First-principles data

Crystal, Space group, System, lab value, Functional, Remark, Electronic heat capacity coefficient [mJ/(mol K²)]
Co2STe, P-4m2, -, -, PBEsol+DMFT, -, 12.592
MoMnFeAl, F-43m, -, -, PBEsol+DMFT, -, 3.012
Hf2Zr2MnFe3, P4/mmm, 4 + 4 superlattice, -, PBEsol+DMFT, -, 19.776
V2W, C2/m, -, -, PBEsol+DMFT, -, 9.753
pentavanadium octasulfide (V5S8), C2/m, "+1.5% biaxial strain in the (100) plane, other dimensions held", -, PBEsol+DMFT, -, 75.65
Z phase (NbCrN), -, +0.8% biaxial strain in the (100) plane, -, PBEsol+DMFT, -, 3.063
Ba2Mo2NO5, P4/mmm, -, -, PBEsol+DMFT, -, 9.58
ScHfCoZn, P4mm, "(110) slab, 4.5 Å film", -, PBEsol+DMFT, -, 7.708
Sr2TiMoO6, P4/mmm, -, -, PBEsol+DMFT, -, 16.90
Cu2CrSe4, Aem2, -, -, PBEsol+DMFT, -, 40.614
YRh2Zn3, P6/mmm, -, -, PBEsol+DMFT, -, 7.170
FeZn2Al6, P-62m, -1% biaxial strain in the (0001) plane, -, PBEsol+DMFT, -, 12.105
Ti3Ir3Ge2Si, P-62m, -, -, PBEsol+DMFT, -, 24.579
Zr2Hf3TiO2, Imm2, -, -, PBEsol+DMFT, -, 10.592
FeNiRh4S8, F-43m, -, -, PBEsol+DMFT, -, 14.64
MnRu2Al5, I4/mmm, -, -, PBEsol+DMFT, -, 51.496
TiWSi, Pnma, "(001) surface, 8.0 Å film", -, PBEsol+DMFT, -, 4.569
Mo6GaSi, Pm-3, -, -, PBEsol+DMFT, -, 10.424
Hf2IrCo2, -, "thin (100)-oriented layer, about 10 Å thick (on the ordered crystal's own axes), with Ru for the outermost Co", -, PBEsol+DMFT, -, 17.870
B19 VPt, -, -, -, PBEsol+DMFT, -, 6.564
Mg3NiAu2, P4/mmm, -, -, PBEsol+DMFT, -, 5.616
Co4PdNi2, Cm, -, -, PBEsol+DMFT, -, 139.51
Y3Fe2Au, P4/mmm, -, -, PBEsol+DMFT, doubtful: the cell's symmetry or starting geometry may have kept it from a lower structure, 109.92
Co2Al2Cu, R3m, -, -, PBEsol+DMFT, -, 18.940
Co2Ir, P-6m2, -, -, PBEsol+DMFT, not the ground state, 37.80
TiTa4C4, I4/m, -, -, PBEsol+DMFT, "doubtful: differences from other cells or methods may come from unequal k-meshes, smearings or other settings", 12.321
ZrRu4Al3, P4/mmm, -, -, PBEsol+DMFT, -, 16.888
C54 titanium disilicide (TiSi2), Fddd, -1% biaxial strain in the (010) plane, "TiSi2 (Fddd): Sommerfeld coefficient 3.36 mJ/(mol K²) (from 1.6 to 22 K, from the heat capacity, on a single crystal)", PBEsol+DMFT, -, 2.877
CoCu5, P4/mmm, -, -, PBEsol+DMFT, -, 35.802
Sc3Ti5N8, R-3m, -, -, PBEsol+DMFT, -, 11.33
Sc2Ru6B, Fm-3m, -, -, PBEsol+DMFT, -, 34.362
Co3Ga2Al2, R-3m, "(0001) slab, 19.2 Å film", -, PBEsol+DMFT, -, 17.899